## tetragonal B₃N₂P (space group No. 119)
PBEsol results
mean atomic volume: 7.6 A^3/atom

## hexagonal SrAs (space group No. 187)
PBEsol results
mean atomic volume: 29.8 A^3/atom

## LaZn5 (space group P6/mmm)
r²SCAN results
mean atomic volume: 17.9 A^3/atom
expt.: volume 18.36 Å³/atom (296 K, diffraction)

## shandite Sn₂Ni₃S₂, under uniaxial strain of -1.2% in the [0001] direction
PBEsol results
mean atomic volume: 15.8 A^3/atom
expt.: unstrained Sn2Ni3S2 (R-3m): volume 16.25 Å³/atom (diffraction)

## tetragonal AlAg₂Zr₂ (space group No. 139)
r²SCAN results
mean atomic volume: 19.2 A^3/atom

## rhombohedral neodymium oxyfluoride, -4.5% isotropic strain within the (0001) plane
PBEsol results
mean atomic volume: 13.7 A^3/atom
expt.: unstrained NdOF (R-3m): volume 14.74 Å³/atom (diffraction)

## trigonal Mg₂SSe (space group No. 156)
revPBE+D3(BJ) results
mean atomic volume: 23.6 A^3/atom

## rhombohedral Fe₃Ni₆Se₄S₄ (space group No. 160)
PBE results
mean atomic volume: 15.3 A^3/atom